compound & space group & theory & remark & result & expt. \\
\hline
Mn$_{2}$P & Pnma & r²SCAN & the magnetic order is undecided & largest atomic moment 3.14 μB; magnetisation 1.65 T; size of the spin polarisation at Fermi level 45 %; lead of parallel spins over the best other order 4 meV per magnetic atom & Mn2P (hexagonal, P-62m): ordered moment = 0.02 μB (for Mn, 4.2 K, Mn I site) \\
CrKO$_{2}$ & P6$_{3}$/mmc & PBE & - & largest atomic moment 2.38 μB; magnetisation 0.00 T; lead of parallel spins over the best other order -25.2 meV per magnetic atom & - \\
Fe$_{2}$SrN$_{3}$ & Cmc2$_{1}$ & r²SCAN & - & largest atomic moment 2.64 μB; magnetisation 0.00 T; size of the spin polarisation at Fermi level 0.0 %; lead of parallel spins over the best other order -356 meV per magnetic atom & - \\
Mn2FeCl6 & P-421m & r2SCAN+U & the magnetic order is undecided & largest atomic moment 4.50 μB; magnetisation 0.00 T; lead of parallel spins over the best other order -20 meV per magnetic atom & - \\
Co$_{2}$FeSi$_{2}$ & I4/mmm & PBE & - & largest atomic moment 2.88 μB; magnetisation 0.00 T; size of the spin polarisation at Fermi level 0.0 %; lead of parallel spins over the best other order -18 meV per magnetic atom & - \\
Gd2YH4 & R-3m & r²SCAN & - & largest atomic moment 7.02 μB; magnetisation 0.00 T; size of the spin polarisation at Fermi level 0.0 %; lead of parallel spins over the best other order -69 meV per magnetic atom & - \\
Li4MnF8 & P2 & r2SCAN+U & the magnetic order is undecided & largest atomic moment 2.50 μB; magnetisation 0.25 T; lead of parallel spins over the best other order 0.0 meV per magnetic atom & - \\
OsSc$_{2}$Gd$_{2}$Cl$_{4}$ & Cc & r²SCAN & - & largest atomic moment 7.07 μB; magnetisation 0.00 T; lead of parallel spins over the best other order -7 meV per magnetic atom & - \\
RuYSr$_{2}$O$_{6}$ & P2$_{1}$/c & r²SCAN & - & largest atomic moment 1.60 μB; magnetisation 0.00 T; lead of parallel spins over the best other order -36 meV per magnetic atom & ordered moment = 1.96 μB (powder, for Ru, neutron diffraction) \\
TiMn5Cu3Sn & Cm & r2SCAN+rVV10 & - & largest atomic moment 3.82 μB; magnetisation 0.00 T; size of the spin polarisation at Fermi level 0.0 % & - \\
FeBiSr$_{2}$O$_{6}$ & I4/m & r2SCAN+U & - & largest atomic moment 3.94 μB; magnetisation 0.00 T; lead of parallel spins over the best other order -93 meV per magnetic atom & - \\
TlSr2NiO5 & P4/mmm & r²SCAN & - & largest atomic moment 1.06 μB; magnetisation 0.00 T; size of the spin polarisation at Fermi level 0.0 %; lead of parallel spins over the best other order -6 meV per magnetic atom & - \\